Computed values

Calculations on Ba4O3 (R-3m) with r2SCAN with the coupling to phonons yield a Sommerfeld coefficient γ in r2SCAN, with any correction for spin-orbit coupling of 9.44 mJ/(mol K²).
Calculations on Ni3CoSn3 (Cm) with PBEsol yield a mean distance from the Co site to its 9 nearest neighbours of 2.644 Å.
Calculations on ordered Pt3In0.75Al0.25 (P4/mmm) with r2SCAN yield a states at Fermi level with spin-orbit coupling of 0.70 per eV per atom.
With r2SCAN with HSE06 band edges, we obtain for the H interstitial in TiSn7O16 (Immm) (remark: further charges may be stable) a transition level above valence band (+1/0) of 2.81 eV and a transition level below conduction band (+1/0) of 0.58 eV.
With r2SCAN, we obtain for β-erbium pyrosilicate(111) (outermost layer O, subsurface ErO) a surface energy of 1.4 J/m².
With r2SCAN+rVV10, we obtain for (SiO2)0.596(MgO)0.34(Y2O3)0.064 glass (remark: a learned potential made the glass; this method failed its lab check; its conductivities tend to be low) a Allen-Feldman thermal conductivity (600 K) of 1.07 W/(m K).
With r2SCAN, against HSE06's band edges, we obtain for a Ni dopant on a Cu site in LiCu2PS4 (Pmn21) a defect's donor level, below the conduction-band bottom of 2.09 eV, a defect's acceptor level, above the valence-band top of 1.81 eV, a defect's deepest level, from the nearer band edge of 0.95 eV, a peak energy of the acceptor's emission of 1.59 eV and a defect's classical barrier to capture of 2.77 eV.
Calculations on a neutral Zn vacancy in LiNbO3-type ZnGeO3 (R3c) (Zn-rich) with r2SCAN yield a unrelaxed formation energy of 7.07 eV.
Calculations on LiCaMgSiN3 (C2/m) with r2SCAN yield an elastic constant (C46) of 9.2 GPa.
With HSE06, we obtain for molybdenum(V) fluoride (Pbcm) a computed band gap of 2.5 eV.
With r2SCAN+U, we obtain for FeGaF6 (R-3) a rms displacement at 298 K (Fe, c) of 0.070 Å, a rms displacement at 298 K (Fe, perpendicular to c) of 0.074 Å, a rms displacement at 298 K (Ga, c) of 0.070 Å, a rms displacement at 298 K (Ga, perpendicular to c) of 0.074 Å, a rms displacement at 298 K (F, c) of 0.104 Å and a rms displacement at 298 K (F, perpendicular to c) of 0.101 Å.
With MVS, we obtain for HgGaAlS3Se (P1) a mean electron mass of 0.25 electron masses.
With PBEsol, we obtain for Ga4P2AsSb (P3m1) an elastic constant C44 of 32.81 GPa, a Poisson's ratio (Hill average) of 0.262, a Vickers hardness (empirical estimate) of 5.851 GPa, a longitudinal speed of sound in a polycrystal of 4.945 km/s, a transverse speed of sound in a polycrystal of 2.809 km/s and an elastic Debye temperature of 328.3 K.
With HSE03, we obtain for CsLaIn2I6 (R3) ((0001) plane strained biaxially by -0.8%) a computed band gap of 2.7 eV.
Calculations on La2MnIrN4 (I4/mmm) with r2SCAN yield an energy of formation of -1.0 eV per atom.
With r2SCAN+rVV10, we obtain for Cs3TmBi2S6 (C2/m) an electrons per atom (filled shells, S 3p) of 4.9 and a band centre from the valence band top (filled shells, S 3p) of -1.72 eV.
With PBEsol, we obtain for Ti4As3 (I-43d) a bulk modulus of 146 GPa.
With r2SCAN+rVV10, we obtain for barium aluminum sulfide (Cccm) a distance to the next valence band of 0.00 eV.
With r2SCAN, we obtain for TiV2Si2 (P4/mbm) a bulk modulus of 185 GPa.
Calculations on Li6Zr2O7 (C2/c) with r2SCAN yield a mean Bader basin volume (Li) of 3.2 Å³, a mean Bader basin volume (Zr) of 9.9 Å³ and a mean Bader basin volume (O) of 16.6 Å³.
Calculations on Ruddlesden-Popper distrontium stannate (I4/mmm) with r2SCAN yield an energy of formation of -2.6 eV per atom.
With r2SCAN+U, we obtain for Ba5Sm8Mn4O21 (I4/m) a volume of 15 Å³ per atom. Experimentally, Ba5Sm8Mn4O21 (I4/m) has a volume of 15.24 Å³/atom (diffraction).
With HSE06, we obtain for CsLuGeS3 (P21/m) a computed band gap of 1.8 eV.
Calculations on In5Ga2P3As4 (R3m) with r2SCAN yield a volume of 26 Å³ per atom.
Calculations on TiTaN (P3m1) with r2SCAN yield a highest phonon energy of 73 meV.
Calculations on Ca3Ni7B2(0001) (R-3m) (outermost layer half a layer of Ni, subsurface Ca) with r2SCAN yield a work function of 2.6 eV.
Calculations on YVPt2Sn2 (Pmn21) with r2SCAN shifted to the HSE06 gap yield a refractive index at 589 nm (along a) of 4.38, a refractive index at 589 nm (along b) of 4.92 and a refractive index at 589 nm (along c) of 4.81.
Calculations on K3PdH3 (P42/mnm) with r2SCAN shifted to the HSE06 gap yield a refractive index at long wavelengths of 1.94, an electronic permittivity of 3.75, a refractive index at 589 nm of 2.15, a birefringence at long wavelengths of 0.053, a birefringence at 589 nm of 0.148 and an onset of direct absorption at 1 per μm of 2.58 eV.
Calculations on electrons in Li10B14O25Cl2 (F23) with r2SCAN+SOC yield a highest power factor over relaxation time (300 K) of 3.6 ×10¹⁰ W/(m K² s), a highest power factor over relaxation time (600 K) of 4.4 ×10¹⁰ W/(m K² s) and a highest power factor over relaxation time (900 K) of 3.7 ×10¹⁰ W/(m K² s).
With r2SCAN, we obtain for Sr2Al3Si (Pmm2) a field gradient Vzz (Si) of -0.79 ×10²¹ V/m² and a field gradient's asymmetry (Si) of 0.28.
Calculations on nitrogen occupying the arsenic site at the boundary between the AlAs layer and the underlying GaAs(001) (1.56×10¹⁴ cm⁻²) with HSE06 yield a segregation energy (from the interior of GaAs) of -1.21 eV, a segregation energy (from the interior of AlAs) of -0.02 eV, a partition energy (inside AlAs less inside GaAs) of -1.19 eV and a shift of the band offsets (AlAs less GaAs) of 0.01 eV.
Calculations on Sr2SeTe (R3m) with PET-MAD-S 1.6+D3(BJ) (machine-learned potential) yield a volume of 45 Å³ per atom.